Calculated properties

We ran PBEsol on LuAu2 (I4/mmm) and found that its lowest zone-center optical phonon frequency (negative if imaginary) is 88.57 cm-1, its average linear thermal expansion coefficient at room temperature is 12.43 10⁻⁶/K, its linear thermal expansivity normal to the c-axis at room temperature is 12.89 10⁻⁶/K, its c-axis coefficient of thermal expansion (CTE) at room temperature is 11.51 10⁻⁶/K, its mean Gruneisen parameter ⟨γ⟩ (300 K) is 2.201 and its heat capacity at constant pressure (300 K) is 75.96 J/(mol K).

When CuMo3 (Pm-3m, No. 221) is calculated with PET-OMAD-S (machine-learned potential), the lowest zone-center optical phonon frequency (negative if imaginary) is 181.4 cm-1, the average linear thermal expansion coefficient at room temperature is 8.546 10⁻⁶/K, the mean Gruneisen parameter ⟨γ⟩ (300 K) is 2.180, the heat capacity at constant pressure (300 K) is 95.24 J/(mol K) and the entropy at 298.15 K is 125.56 J/(mol K).

In the lab, Sc (P63/mmc) shows a linear thermal expansion coefficient of 10 10⁻⁶/K, a Grüneisen parameter of 1.16 (hcp (α), 298 K), a heat capacity of 25 J/(mol K) (hexagonal, 298 K) and a standard entropy of 34.6 J/(mol K) (298.15 K, evaluated compilation). We ran PET-OMAD-S (machine-learned potential) on hcp Sc (P63/mmc) and found that its lowest zone-center optical phonon frequency (negative if imaginary) is 135.3 cm-1, its average linear thermal expansion coefficient at room temperature is 8.436 10⁻⁶/K, its mean Gruneisen parameter ⟨γ⟩ (300 K) is 0.731, its heat capacity at constant pressure (300 K) is 23.98 J/(mol K) and its entropy at 298.15 K is 34.72 J/(mol K).

When SnO2 (P42/mnm) is measured, the linear thermal expansion coefficient is 4 10⁻⁶/K (in the basal plane, 295 K) and the Grüneisen parameter is 0.88. When SnO2 (cassiterite, P42/mnm) is measured, the heat capacity is 52.59 J/(mol K) (298 K). When SnO2 (rutile, P42/mnm) is measured, the linear thermal expansion coefficient is 3.7 10⁻⁶/K (along c). When SnO2 (tetragonal, P42/mnm) is measured, the linear thermal expansion coefficient is 4.32 10⁻⁶/K. When anatase-type stannic oxide (SnO2) (I41/amd, No. 141) is calculated with PET-OMAD-S (machine-learned potential), the lowest zone-center optical phonon frequency (negative if imaginary) is 141.8 cm-1, the average linear thermal expansion coefficient at room temperature is 4.302 10⁻⁶/K, the linear thermal expansivity normal to the c-axis at room temperature is -1.515 10⁻⁶/K, the c-axis coefficient of thermal expansion (CTE) at room temperature is 15.94 10⁻⁶/K, the mean Gruneisen parameter ⟨γ⟩ (300 K) is 0.840 and the heat capacity at constant pressure (300 K) is 57.18 J/(mol K).

When Cd2HgS3 (P3m1, No. 156) is calculated with PBEsol, the lowest zone-center optical phonon frequency (negative if imaginary) is 28.46 cm-1, the average linear thermal expansion coefficient at room temperature is 2.894 10⁻⁶/K, the mean Gruneisen parameter ⟨γ⟩ (300 K) is 0.344, the heat capacity at constant pressure (300 K) is 139.62 J/(mol K) and the entropy at 298.15 K is 232.92 J/(mol K).

When AlGa2P3 (P3m1, No. 156) is calculated with PBEsol, the lowest zone-center optical phonon frequency (negative if imaginary) is 72.97 cm-1, the average linear thermal expansion coefficient at room temperature is 4.037 10⁻⁶/K, the linear thermal expansivity normal to the c-axis at room temperature is 4.003 10⁻⁶/K, the c-axis coefficient of thermal expansion (CTE) at room temperature is 4.104 10⁻⁶/K, the mean Gruneisen parameter ⟨γ⟩ (300 K) is 0.588 and the heat capacity at constant pressure (300 K) is 128.76 J/(mol K).

When Al2Ta (P6/mmm, No. 191) is calculated with PBEsol, the lowest zone-center optical phonon frequency (negative if imaginary) is 111.0 cm-1, the average linear thermal expansion coefficient at room temperature is 9.528 10⁻⁶/K, the linear thermal expansivity normal to the c-axis at room temperature is 6.095 10⁻⁶/K, the c-axis coefficient of thermal expansion (CTE) at room temperature is 16.39 10⁻⁶/K, the mean Gruneisen parameter ⟨γ⟩ (300 K) is 1.741 and the heat capacity at constant pressure (300 K) is 69.66 J/(mol K).

When Si3Sn (P-4m2, No. 115) is calculated with PBEsol, the lowest zone-center optical phonon frequency (negative if imaginary) is 92.17 cm-1, the average linear thermal expansion coefficient at room temperature is 3.158 10⁻⁶/K, the mean Gruneisen parameter ⟨γ⟩ (300 K) is 0.471, the heat capacity at constant pressure (300 K) is 85.40 J/(mol K) and the entropy at 298.15 K is 102.60 J/(mol K).